Q: What does r2SCAN with HSE06 band edges give for the Sb_Sn defect in ordered Cu₂Cd₀.₅Zn₀.₅SnS₄ (P4̄2m) (site 1d at 0.5 0.5 0, in the growth that favours it most)?
A: The formation energy with Fermi level in mid gap is 0.84 eV.

Task: estimate the HSE06 result for the (110) surface of Mg3MoN4 (C2/m) (11.2 Å film).
Answer: mean distance to the nearest neighbour 1.912 Å, distance between the film's outermost nuclei 9.776 Å and shortest distance between two atoms 1.788 Å

Q: What does r2SCAN give for Y3In3Al2 (Cmcm)?
A: The electrons per atom (filled shells, Y 4d) is 2.1, the band centre from the Fermi level (filled shells, Y 4d) is -1.69 eV, the electrons per atom (filled shells, In 5s) is 1.0, the band centre from the Fermi level (filled shells, In 5s) is -6.05 eV, the electrons per atom (filled shells, In 5p) is 2.3 and the band centre from the Fermi level (filled shells, In 5p) is -2.56 eV.

Q: What does r2SCAN give for magnesium manganese boride (MgMnB₄) (Cmmm)?
A: The elastic constant (C44) is 130 GPa, the elastic constant (C55) is 157 GPa and the elastic constant (C66) is 164 GPa.

Q: What does r2SCAN+rVV10 give for thallium calcium chloride (Tl₂Ca₃Cl₈) (C2/m)?
A: The calculated least direct gap is 5.09 eV and the calculated band gap with spin-orbit coupling is 4.63 eV.

Task: estimate the SevenNet-0 (machine-learned potential) result for intermetallic Rh₃Pt₃Au₂Zn₄ (I4/mmm) (-2.4% uniaxial strain along [001], other dimensions held).
Answer: energy relative to the unstrained cell 5.709 meV/atom and uniaxial stress, positive in tension -5.124 GPa

Q: What does rev-vdW-DF2 give for manganese iron selenide (MnFeSe₂) (P4̄m2)?
A: The density of states within about 0.2 eV of the Fermi level is 0.873 states/eV per atom, the mean Fermi velocity is 2.357 10⁵ m/s, the spin polarisation near the Fermi level is 6.95 %, the largest spin moment on one atom is 1.649 μB, the magnetocrystalline anisotropy (positive for an easy axis) is 0.163 meV/atom and the magnetocrystalline anisotropy per volume (positive for an easy axis) is 1.444 MJ/m³.

Task: estimate the a hybrid's calculation of manganese's light (HSE06 ΔSCF on r2SCAN+U's structure, scaled to measurement) result for rubidium calcium fluoride (Rb₄Ca₃F₁₀) (I4/mmm).
Answer: energy of Mn²⁺'s emission 2.238 eV